Calculated properties

Q: What does PET-MAD-S 1.6 (machine-learned potential) give for Cu2ZnSnSeSTe2 (Cm)?
A: The V/N is 24.9 Å³ per atom.

Q: What does PBEsol give for monoclinic Ca1 Cu1 Sc1 Te3 (P2₁/m, monoclinic)?
A: The V/N is 26.1 Å³ per atom.

Task: estimate the PBE result for Bi7O5F11 (C2).
Answer: V/N 15.7 Å³ per atom
As measured, it has a volume of 14.85 Å³/atom (293 K, diffraction).

Task: estimate the r2SCAN+rVV10 result for orthorhombic Ni1 Se4 Ta2 Te1 (Cmcm, orthorhombic).
Answer: V/N 23.1 Å³ per atom

Q: What does r2SCAN+rVV10 give for cubic Cl6 Fr2 Gd1 Na1 (Fm3̄m, cubic)?
A: The V/N is 31.1 Å³ per atom.

Q: What does rev-vdW-DF2 give for MoSe2 (R-3m)?
A: The V/N is 20.1 Å³ per atom.

Task: estimate the HSE06 result for BaThO3 (R3c).
Answer: V/N 18.3 Å³ per atom
When BaThO3 (Pm-3m) is measured, the volume is 17.98 Å³/atom (diffraction).

Q: What does HSE06 give for monoclinic Hf1 O4 Sn1 (P2/c, monoclinic)?
A: The V/N is 12.1 Å³ per atom.

Task: estimate the r2SCAN result for monoclinic Ni1 O8 V3 (Cm, monoclinic).
Answer: V/N 11.1 Å³ per atom

Task: estimate the rev-vdW-DF2 result for rhombohedral S3 Se1 Sn2 (R3̄m, rhombohedral).
Answer: V/N 24.4 Å³ per atom

Task: estimate the SevenNet-l3i5+D3(BJ) (machine-learned potential) result for hexagonal Ne (P6₃/mmc, hexagonal).
Answer: V/N 19.3 Å³ per atom

Task: estimate the r2SCAN+U result for a randomly mixed alloy of La₀.₆₂₅Ca₀.₃₇₅VO₃ (Pnma, orthorhombic).
Answer: V/N 11.6 Å³ per atom

Task: estimate the MACE-MPA-0 (machine-learned potential) result for orthorhombic Pb2 S3 Se1 Sn2 (Cmmm, orthorhombic) (+1% uniaxial strain along [001]).
Answer: V/N 27.0 Å³ per atom

Q: What does PBEsol give for Ag3Hg2In (P2/c)?
A: The V/N is 18.9 Å³ per atom.

Task: estimate the B3LYP result for orthorhombic K1 O6 Te2 Y1 (Pnma, orthorhombic).
Answer: V/N 19.1 Å³ per atom
As measured, it has a volume of 17.39 Å³/atom (298 K, diffraction).

Task: estimate the HSE06 result for trigonal As4 Ti1 Zr3 (P3m1, trigonal) (at 2.5 GPa).
Answer: V/N 19.0 Å³ per atom

Task: estimate the r2SCAN+rVV10 result for a random alloy of Pt0.952Nb0.048Se2 (P-3m1).
Answer: V/N 21.5 Å³ per atom

Task: estimate the r2SCAN result for tetragonal Al3 As1 Li2 S4 (I4̄m2, tetragonal).
Answer: V/N 20.3 Å³ per atom

Task: estimate the PBEsol result for trigonal Ag1 Au1 Mg4 Ni1 Rh1 (P3m1, trigonal) (3 + 3 superlattice).
Answer: V/N 15.7 Å³ per atom

Task: estimate the r2SCAN+rVV10 result for C18H8N4O2 (C2/m).
Answer: V/N 9.5 Å³ per atom
In the lab, it shows a volume of 10.04 Å³/atom (296 K, diffraction).

Task: estimate the EAM (force field) result for monoclinic Cu7 Ni3 (C2/m, monoclinic) (+3% biaxial strain in the (010) plane).
Answer: V/N 11.9 Å³ per atom

Q: What does r2SCAN give for orthorhombic Cd4 Hg1 S4 Te1 (Imm2, orthorhombic) (+1% biaxial strain in the (001) plane)?
A: The V/N is 27.4 Å³ per atom.

Task: estimate the revPBE+D3 result for cubic Laves phase ZrFe₂.
Answer: V/N 13.9 Å³ per atom
Measurements on it find a volume of 14.83 Å³/atom (diffraction).

Q: What does optB88-vdW give for MgCu2SiTe4 (I-42m)?
A: The V/N is 28.7 Å³ per atom.

Task: estimate the r2SCAN result for orthorhombic Ni1 Sc1 (Cmcm, orthorhombic).
Answer: V/N 16.3 Å³ per atom
Experimentally, Ni1 Sc1 (Pm-3m) has a volume of 15.94 Å³/atom (diffraction).

Q: What does r2SCAN+rVV10 give for cubic Br6 Cs2 Po1 (Fm3̄m, cubic)?
A: The V/N is 36.5 Å³ per atom.
In the lab, it shows a volume of 36.87 Å³/atom (diffraction).

Task: estimate the HSE06+D3 result for α-nitrogen (N) (remark: doubtful: two programs disagree under rev-vdW-DF2).
Answer: V/N 21.3 Å³ per atom

Q: What does r2SCAN give for rock-salt SnTe (Fm3̄m, cubic)?
A: The V/N is 32.1 Å³ per atom.
In experiments on SnTe (Fm-3m), the volume is 31.45 Å³/atom (diffraction).

Task: estimate the r2SCAN result for tetragonal Fe1 La1 Si3 (I4mm, tetragonal).
Answer: V/N 16.9 Å³ per atom

Task: estimate the OFR2 result for monoclinic Ca1 I4 Tl2 (C2/m, monoclinic) (at 3 GPa).
Answer: V/N 34.0 Å³ per atom

Task: estimate the MACE-MPA-0 (machine-learned potential) result for Na2Pd3O4 (Immm).
Answer: V/N 12.6 Å³ per atom

Task: estimate the MACE-MPA-0 (machine-learned potential) result for V2GaC (P63/mmc).
Answer: V/N 12.0 Å³ per atom